Calculated properties

Formula	Space group	Case	measured	Functional	Remark	Result
(01-12)-oriented Sn4Ba3Ge2 surface	P3m1	-	-	DFT-r2SCAN	-	specific surface energy 0.59 J m-2
Fe4Sr4O11	Pnnm	-	Fe4Sr4O11 (Cmmm): ordered moment = 3.55 μB (for Fe, the largest, as the other Fe site stays paramagnetic)	DFT-HSE06	-	size of the largest magnetic moment inside any iron atomic sphere 3.69 μB; size of the largest magnetic moment inside any oxygen atomic sphere 0.13 μB
Ge2Si5C	P3m1	Ga atom occupying a Si lattice site (GaSi) (site 3 of 5), 1 of 20 replaced	-	AM05	-	DOS within ~0.4 eV of EF 0.117 states/eV per atom
AuInPd	R-3m	-	-	DFT-HSE06	-	volume per atom 19.3 Å3/atom
Ag4Cu	P4/nmm	-	-	DFT-r2SCAN	-	heat of formation 0.03 eV/atom
Bi4Ag3SrBa2	P-4m2	-	-	r²SCAN+rVV10	-	mean Bader effective charge QB of Ba 1.32 e; mean Bader effective charge QB of Sr 1.31 e; mean Bader effective charge QB of Ag -0.32 e; mean Bader effective charge QB of Bi -0.75 e
GeSi5	P2/c	(001) surface, 12.3 Å film, hydrogen-capped	-	DFT-PBEsol	doubtful: the cells may differ in a second way, such as a distortion that only some of them made, so their differences needn't come from the stated change	surface electron affinity χ 3.94 eV
fluorite-type CoSi2	Fm-3m	interstitial F (F_i) diffusion	-	DFT-r2SCAN	The final single points moved r2SCAN's barrier by -0.30 eV, so it depends on the k-points, or on which electronic state a run finds	3D migration energy barrier Em 1.54 eV